crystal, space group, system, measured, functional, result
wurtzite GaN, #186, Zn-for-Ga substitution complexed with a F-for-N substitution, -, HSE06, net spin moment at charge +1 0 μ_B; net spin moment at charge -1 0 μ_B
CsRbMgPb, Ama2, -, -, r2SCAN, effective hole mass along the crystallographic c axis 1.2 m₀; a-axis hole effective mass 2.3 m₀; hole effective mass along b 4.8 m₀
Pd4ScY3, #47, -, -, r2SCAN, absorptive part of the interband relative permittivity at 0.5 eV 27; absorptive part of the interband relative permittivity at 0.75 eV 8.4; absorptive part of the interband relative permittivity at 1 eV 7.1; absorptive part of the interband relative permittivity at 1.25 eV 14; absorptive part of the interband relative permittivity at 1.5 eV 14; absorptive part of the interband relative permittivity at 2 eV 7.1
As4GeSe8, #216, -, -, r²SCAN+rVV10, energy above the convex hull 47 meV per atom; cohesive energy (E_coh) 3.04 eV atom⁻¹; mass density 5.05 g/cc
CsCl-type InLa, #221, -, -, r2SCAN, La 5d partial density of states at the Fermi level per eV per La atom 0.56; La 4f partial density of states at the Fermi level per eV per La atom 0.052; In 5s partial density of states at the Fermi level per eV per In atom 0.034; In 5p partial density of states at the Fermi level per eV per In atom 0.18
FMnNbO3, #11, -, -, r²SCAN+U and HSE06, highest polar longitudinal optical phonon frequency 997 cm⁻¹
Nb3Al3N, Fd-3m, -, -, r2SCAN, real permittivity ε′ at 633 nm 7.4; absorptive part ε2 of the complex permittivity for 633 nm light 29
K3Ge(OH)S3·H2O, #2, -, band gap = 3.7 eV (triclinic), HSE06, computed band gap 4.39 eV
BiPd8, #139, -, -, r2SCAN, real permittivity ε′ at 633 nm -13; absorptive part ε2 of the complex permittivity for 633 nm light 20
CoNp3O12Rb2, #1, -, -, r²SCAN+U, electric field gradient Vzz at Co 4.95 ×10²¹ V/m²; EFG asymmetry parameter η at the Co site 0.26; Co quadrupolar coupling constant CQ (absolute value) 50.3 MHz; highest Co NQR frequency 10.7 MHz
MnNi6Zn5, #65, -, -, r2SCAN, maximum spin moment within an atomic sphere 3.66 μ_B
Mn2V5Zn3, #51, -, -, r2SCAN, heat of formation -0.12 eV atom⁻¹
AlAu2Mg6, #71, -, -, r2SCAN, reflectivity for light of wavelength 450 nm 81 %; reflectivity for light of wavelength 550 nm 82 %; reflectivity for light of wavelength 633 nm 82 %; reflectivity for light of wavelength 650 nm 81 %
delafossite AgInO2, #166, +3.6% shear strain between [11-20] and [0001], "unstrained AgInO2 (3-layer polytype, R-3m): smallest direct gap = 3.0 eV (powder, diffuse reflectance)", r²SCAN+rVV10, computed minimum direct band gap 1.454 eV
CuIrZn2, #139, -, -, r2SCAN, mean atomic volume 13.1 A^3/atom
Br6Hg2KLi, #148, -, -, r²SCAN+rVV10, Li quadrupolar coupling constant CQ (absolute value) 0.0066 MHz; highest Li NQR frequency 0.0033 MHz; electric field gradient Vzz at Br 37.3 ×10²¹ V/m²; EFG asymmetry parameter η at the Br site 0.17; Br quadrupolar coupling constant CQ (absolute value) 278 MHz; highest Br NQR frequency 140 MHz